Computed values

α-Cs2CdI4 [P21/m]; r2SCAN+rVV10; mean electron effective mass: 0.47 m_e
Ni4Sb [Imma]; DFT (r2SCAN); mean Bader charge (Ni): -0.07 e; mean Bader charge (Sb): 0.29 e
orthorhombic TiTa6W5 [Immm, #71]; DFT (r2SCAN); mean Bader basin volume (Ti): 10.6 Å³; mean Bader basin volume (Ta): 15.6 Å³; mean Bader basin volume (W): 19.7 Å³
orthorhombic Mg5VRh6 [Cmmm, #65]; DFT (r2SCAN); elastic constant (C44): 79.1 GPa; elastic constant (C55): 78.6 GPa; elastic constant (C66): 64.4 GPa
R-3m antimony(01-15) on Pnma Ir2Si(001); r2SCAN+rVV10; work of separation: 2.13 J/m²; shortest distance across: 2.59 Å; contact potential: -0.928 eV
Sr4CeTh3P8 [R-3m]; r2SCAN+rVV10; mean electron effective mass: 20.00 m_e
orthorhombic InAl2P2As [Imm2, #44]; hybrid DFT (HSE06); theoretical smallest direct gap: 1.920 eV
rhombohedral Fe6InSi [R-3m, #166]; SevenNet-l3i5 (machine-learned potential); bulk modulus: 160 GPa
Fm-3m calcium selenide (100) deposited on I-42d copper indium diselenide (110), coincidence cell 2; r2SCAN+rVV10 with HSE06 band edges; valence offset (film less substrate): -0.902 eV; conduction offset (film less substrate): 1.20 eV
tetragonal Zr4MnIr3 [I4/mmm, #139]; DFT (r2SCAN); net magnetic moment: 0.4 μB/atom
orthorhombic Ag2GeSe2S [Cmc21, #36]; hybrid DFT (HSE06); theoretical least direct gap: 1.35 eV; theoretical band gap with spin-orbit coupling: 1.05 eV
InNbO4 [P2/c], +1.5% shear strain between [100] and [010]; DFT-PBEsol (remark: without LO-TO splitting); highest zone-center phonon frequency: 789 cm-1; vs measured: unstrained InNbO4 (P2/c): highest zone-centre phonon 817 cm⁻¹ (powder, Raman spectroscopy)
Cu8Ag [I4/mmm]; optPBE-vdW; density of states within about 0.2 eV of the Fermi level: 0.301 states/eV per atom
vertical MoSi2N4/tungsten sulfoselenide heterostructure of monolayers; r2SCAN+rVV10; binding energy: 19.4 meV/Å²; spacing: 3.33 Å; interface dipole: -0.120 eV
tetragonal Ba2CoAgC [P4/mmm, #123], P = 6 GPa; DFT (r2SCAN); volume: 23 Å³/atom
triclinic C8H18O12U [P-1, #2]; r2SCAN+rVV10; elastic constant (C45): 2.0 GPa; elastic constant (C46): 2.2 GPa; elastic constant (C56): 2.6 GPa